DFT results

L12 PtPd3 (Pm-3m)
functional: PET-OMat-S (machine-learned potential)
cell volume per atom: 15.3 Å^3/atom

trigonal YbRe2O8 (P-3m1)
functional: r2SCAN+rVV10
cell volume per atom: 15.1 Å^3/atom

monoclinic Mg2Cr2S5 (C2/m)
functional: r2SCAN+rVV10
cell volume per atom: 18.2 Å^3/atom

Mg2Pd6B (Fm-3m)
functional: mBEEF
cell volume per atom: 14.3 Å^3/atom

monoclinic C9H11N3O4 (P21)
functional: r2SCAN+rVV10
cell volume per atom: 8.7 Å^3/atom

cubic AlB3N4 (P-43m), pressurized to 4 GPa
functional: GFN1-xTB (tight binding)
cell volume per atom: 7.1 Å^3/atom

orthorhombic HfGeTe4 (Cmc21)
functional: r2SCAN+D4
cell volume per atom: 30.1 Å^3/atom
experiment: volume = 29.03 Å³/atom (290 K, diffraction)

orthorhombic K4Nb2S11 (Pca21)
functional: vdW-DF3-opt2
cell volume per atom: 25.2 Å^3/atom
experiment: volume = 25.87 Å³/atom (293 K, diffraction)